crystal	symmetry	system	functional	mean atomic volume [Å^3/atom]	expt.
LiNiSb	P-3m1	-	GGA-PBEsol	16	-
MgCoGa2	C2/m	-	r²SCAN	15	-
hcp elemental cadmium	P63/mmc	at 2 GPa	PET-OMat-S (machine-learned potential)	22	Cd (P63/mmc) at ambient pressure: volume 21.59 Å³/atom (diffraction)
Lu2UO5	Cm	-	r²SCAN	14	-
plumbous iodide	P42/nmc	-	r2SCAN+rVV10	41	PbI2 (R-3m): volume 41.84 Å³/atom (diffraction)
ZnMnWBr7	C2221	-	r2SCAN+U+rVV10	29	-
ZrSn3S4Se4	P3m1	+2.4% biaxial strain in the (0001) plane	PET-MAD-S 1.6+D3(BJ) (machine-learned potential)	25	-
D022 NbPd3	I4/mmm	-	WC	15	volume 15.01 Å³/atom (diffraction)
LuAsO4	I41/amd	-	GGA-PBEsol	13	volume 12.53 Å³/atom (diffraction)
MgZn3	P63/mmc	-	MACE-MPA-0 (machine-learned potential)	16	-
LiCa10In	I4/mmm	-	r²SCAN	38	-
VWO4	C2/m	-	r²SCAN	11	-
LiSrNiF6	Pmmm	-	r2SCAN+U	13	-
body-centered cubic columbium	-	-	r²SCAN	18	volume 18.56 Å³/atom (diffraction)
Mg2HgTe3	Imm2	-	r2SCAN+rVV10	34	-
KNa3H4	Pm-3m	-	GGA-PBE	17	-
Ni3Si	Pm-3m	-	PET-MAD-S 1.6 (machine-learned potential)	10	-
hexagonal dilithium peroxide	P63/mmc	-	r²SCAN	8	volume 8.37 Å³/atom (diffraction)
TiAl2Si	I4/mmm	-	r²SCAN	15	-
SrHg3Ge	P4/nmm	-	r²SCAN	26	-
WNiOs2	Cmcm	-	r²SCAN	14	-
LiBGeO4	I-4	-	GGA-PBEsol	10	volume 9.99 Å³/atom (diffraction)
osmium monosilicide	Pm-3m	-	LDA	12	OsSi (P213): volume 13.22 Å³/atom (diffraction)
Mg5Ga2Sn	P4/mmm	-	r²SCAN	20	-
Mg3Sb2	P-3m1	at 4 GPa	revTPSS	24	Mg3Sb2 (P-3m1) at ambient pressure: volume 26.18 Å³/atom (diffraction)
caesium diuranate	C2/m	-	r²SCAN	20	-
PdNiSe4	P2/m	-	PET-OMat-S (machine-learned potential)	20	-
Ni4Si3P9	R3	-	r²SCAN	15	-
Cd2C	Fm-3m	-	GGA-PBEsol	16	-
KSrSb	Pnma	-	r2SCAN+rVV10	39	-
Pb2NH	R-3m	-	LDA	16	-
KZn2(BO3)Br2	R32	-	r²SCAN	22	-